Task: estimate the DFT-LDA result for intermetallic Cr$_2$Pd$_3$Pt$_3$ [Fmmm] (ferromagnetic).
Answer: theoretical bandgap 0.00 eV

Task: estimate the rev-vdW-DF2 result for AlPS4 [P-42c].
Answer: theoretical bandgap 2.36 eV

Q: What does HSE06+D3(BJ) give for C10H10Br4 [P21/c] (at 6 GPa)?
A: The theoretical bandgap is 3.47 eV.

Q: What does r²SCAN+rVV10, corrected for spin-orbit coupling give for α-SbO$_2$?
A: The theoretical bandgap is 2.66 eV.
When it is measured, the band gap is 3.26 eV (powder, UV-vis absorption at room temperature).

Q: What does evGW0@r²SCAN give for V2O5 [P-1]?
A: The theoretical bandgap is 3.87 eV.
Experiment gives V2O5 (Pmmn) a band gap of 2.2 eV (indirect).

Task: estimate the HSE result for VNiSbO$_6$ [P$\bar{3}$1c].
Answer: theoretical bandgap 2.54 eV

Q: What does r²SCAN+rVV10 give for Ga$_6$CuSb$_7$Te$_8$Cl$_{24}$ [P$\bar{1}$]?
A: The theoretical bandgap is 1.27 eV.

Q: What does HSEsol give for rynersonite (Ta$_2$CaO$_6$)?
A: The theoretical bandgap is 5.14 eV.
Experiment gives Ta2CaO6 (phase not stated) a band gap of 4.0 eV.

Task: estimate the DD-PBE0 result for the scandium sulfide Sc$_2$S$_3$ [Fddd] (under biaxial strain of -1.2% in the (001) plane).
Answer: theoretical bandgap 1.82 eV
As measured, unstrained Sc2S3 (Fddd) has a band gap of 2.8 eV.

Task: estimate the HSE result for ScAlO3 [Pmc21].
Answer: theoretical bandgap 5.44 eV

Task: estimate the r²SCAN result for intermetallic Rh$_3$Ga [I4/mmm].
Answer: theoretical bandgap 0.00 eV

Q: What does DD-PBE0 give for the beryllium calcium oxide BeCaO$_2$ [I$\bar{4}$2d]?
A: The theoretical bandgap is 7.62 eV.

Q: What does HSE give for β-NaFeO2-type MgSiN$_2$?
A: The theoretical bandgap is 5.56 eV.
When it is measured, the band gap is 5.6 eV (wurtzite-type superstructure, orthorhombic, powder, X-ray absorption and emission spectroscopy).

Q: What does r²SCAN give for MoYLu$_3$La$_2$Sb$_2$ [P$\bar{6}$m2]?
A: The theoretical bandgap is 0.00 eV.

Task: estimate the r²SCAN result for the magnesium zinc sulfide Mg$_3$ZnS$_4$ [I$\bar{4}$2m] (same cell size and shape as Mg$_3$ZnSe$_4$).
Answer: theoretical bandgap 3.01 eV

Q: What does r²SCAN give for the thallium nickel selenide Tl$_2$Ni$_3$Se$_4$ [Fmmm]?
A: The theoretical bandgap is 0.27 eV.